According to r2SCAN with HSE06 band edges, Nb on U's site in Li4UO5 (I4/m) has a ZPL energy for electron capture by the 0 charge state of 2.88 eV, a structural relaxation energy after a defect of charge 0 captures an electron of 1.29 eV, a ⟨ħω⟩ (e⁻ capture, initial q = 0) of 58 meV, a lower limit on the Huang–Rhys factor for electron capture by a center of charge 0 of 22.4, a classical CC-diagram barrier to nonradiative electron trapping by a defect of charge 0 of 0.49 eV and a PL band maximum ħω_max for radiative capture of a CBM electron in charge state 0 of 1.59 eV.

At the r2SCAN meta-GGA level, AlB2-type Ga$_{2}$Dy shows a main component V$_{zz}$ of the EFG tensor at Ga of 0.59 ×10²¹ V/m², a η$_{Q}$(Ga) of 0.00, an abs(C$_{Q}$) for Ga of 2.42 MHz and a frequency of the uppermost Ga NQR line of 1.21 MHz.

At the r2SCAN meta-GGA level, post-perovskite IrCaO$_{3}$ (remark: the magnetic order is undecided) shows a magnetic moment of 0.00 μB/atom. In the lab, IrCaO3 (Cmcm) shows a saturation moment per atom of 0.008 μB (polycrystal, 5 K, SQUID magnetometry).

According to r2SCAN+rVV10, Ba2MgUSe5 (Cmc21) has a distance to the convex hull of 22 meV/atom, a cohesive energy (E$_{coh}$) of 4.80 eV per atom and a D$_{calc}$ of 5.80 g/cm³.

According to r2SCAN with hybrid band edges, Ta$_{0.6}$Ti$_{0.4}$O$_{1.97}$N$_{0.22}$ on a 4H-SiC substrate (remark: a learned potential made the glass) has a VBM of 4H-SiC relative to Ta$_{0.6}$Ti$_{0.4}$O$_{1.97}$N$_{0.22}$ of 1.531 eV.

At the r2SCAN meta-GGA level, trigonal Sn$_{3}$Cu$_{3}$Pd$_{4}$Ni$_{2}$ (P3m1) shows a cell volume per atom of 14.8 Å³ per atom.

At the HSE06 hybrid DFT level, MnNi3Ga2 (P-3m1) (remark: doubtful) shows a lowest ω$_{opt}$(Γ) (< 0 if imaginary) of -38.35 cm-1.

According to r2SCAN meta-GGA, TaBe12 (I4/mmm) has a Drude plasma energy ħΩ_p of 4.75 eV, a r.m.s. Fermi speed of 6.37 ×10⁵ m/s, an electrical resistivity times electron MFP of 16.6 ×10⁻¹⁶ Ω m², a lowest plasma frequency ω$_{p}$ of 4.28 eV, a maximum plasma energy ħω_p of 5.57 eV and a product of resistivity and electron mean free path along the most favourable axis of 11.7 ×10⁻¹⁶ Ω m².

At the PBEsol+DMFT level, LuCu2O4 (I41/a) (-2% uniaxial strain along [001]) shows a highest long-lived on-site d-electron moment in the paramagnetic (PM) phase of 0.325 Bohr magnetons, a largest instantaneous d-shell moment m$_{inst}$ of 0.861 Bohr magnetons and a quasiparticle mass enhancement of 2.091.

According to r2SCAN meta-GGA, Co6H (P-31m) has a D$_{calc}$ of 8.94 g/cm³, a cohesive energy (E$_{coh}$) of 4.34 eV per atom and a DOS at the Fermi level of 0.64 per eV per atom.

According to r2SCAN meta-GGA, orthorhombic V$_{2}$Te$_{2}$O$_{9}$ (Fdd2) has an upper-bound estimate of the polarization reversal barrier E$_{b}$ of 281 meV/atom, a potential-well depth of the polar phase (upper limit) of 281 meV/atom, an upper limit on the intrinsic ferroelectric switching field E$_{sw}$ of 53.7 MV/cm and a total-energy difference E(nonpolar reference) − E(polar) of 281 meV/atom.

At the HSE06 hybrid DFT level, Ca2InGaN2 (P4mm) (at 3 GPa) shows a cell volume per atom of 16.5 Å³ per atom.

According to r2SCAN meta-GGA, tetragonal Sn$_{2}$AuNiSr (P4/nmm) has an E$_{form}$ of -0.52 eV per atom.

At the LAK level, cubic Y$_{3}$MgO (Pm$\bar{3}$m) shows a DOS within ~0.2 eV of E$_{F}$ of 0.454 states/eV per atom.

At the r2SCAN meta-GGA level, hexagonal ThC (P$\bar{6}$2m) shows a cell volume per atom of 18.5 Å³ per atom. In the lab, ThC (Fm-3m) shows a volume of 24.46 Å³/atom (diffraction).

According to r2SCAN meta-GGA, monoclinic Au$_{4}$Pd$_{2}$Hf (C2/m) has a ⟨V$_{Bader}$⟩(Hf) of 12.3 Å³, a ⟨V$_{Bader}$⟩(Pd) of 16.4 Å³ and a ⟨V$_{Bader}$⟩(Au) of 18.4 Å³.

According to r2SCAN shifted to the HSE06 gap, Ag2SiSe3 (P21/c) has a refractive index at 589 nm in a direction 19° from the a axis of 2.93, a real part of the refractive index for E ∥ b at 589 nm of 2.96 and a refractive index at 47° from [001] at a wavelength of 589 nm of 2.97.

At the r2SCAN meta-GGA level, MgZn2As2 (P-3m1) shows a bulk modulus of 70 GPa.

According to PET-MAD-S 1.6 (machine-learned potential), triclinic Ga$_{2}$AsPSe$_{6}$Te$_{2}$ (P1) (remark: doubtful: it relaxed to a cell whose proportions differ from the given one's by over 8%) has a bulk modulus of 20 GPa.

At the r2SCAN meta-GGA level, tetragonal V$_{2}$HfH$_{4}$ (I4$_{1}$/a) shows a partial DOS of Hf 5d states at E$_{F}$ per eV and Hf atom of 0.57, a partial DOS of V 3d states at E$_{F}$ per eV and V atom of 1.13 and a partial DOS of H 1s states at E$_{F}$ per eV and H atom of 0.010.

At the HSE06 hybrid DFT level, LiCuNpTe3 (Pmma) shows a computed E$_{gap}$ of 0.63 eV.

At the SOGGA level, monoclinic SnCdPb$_{2}$Se$_{2}$S$_{2}$ (P2/m) (2 + 2 superlattice) shows a cell volume per atom of 24.5 Å³ per atom.

According to r2SCAN + spin-orbit coupling, monoclinic Zr$_{2}$Na$_{5}$F$_{13}$ (C2/m) has a spin splitting ΔE$_{VB}$ of 0.00 meV, a valence-band linear Rashba/Dresselhaus spin-splitting coefficient of 0.00 eV Å, a spin-orbit-induced spin splitting in the conduction band of 0.00 meV and a conduction band spin splitting parameter α$_{c}$ of 0.00 eV Å.

According to r2SCAN+rVV10, rhombohedral Nb$_{3}$ZrSe$_{8}$ (R$\bar{3}$m) (+2.4% biaxial strain in the (0001) plane, other dimensions held) has a mean nearest-neighbour (NN) spacing of 2.634 Å, a shortest Se nearest-neighbour distance of 2.628 Å and a longest Se bond length in the first coordination shell of 2.685 Å.